Simulation summary

vdW-DF2 run on CuAl2O4 spinel finished: cell volume per atom = 10.1 A^3/atom; vs experiment: volume 9.40 Å³/atom (diffraction)
DFT-PBEsol run on HfTi2 (P6/mmm) finished: bulk resistivity × MFP, basal plane = 12.61 10⁻¹⁶ Ω m², ρλ product along [001] = 18.35 10⁻¹⁶ Ω m²
GFN1-xTB (tight binding) run on TaMo4Se10 (P1), at 1.5 gigapascals finished: calculated energy gap = 0.00 eV
Boltzmann equation in PET-MAD, on a structure that the potential relaxed and DFT didn't run on Cd2SO4F2 (C2/c), temperature: 300 finished: mean relative phonon linewidth at 300 K (BTE, machine-learning potential) = 15.40 %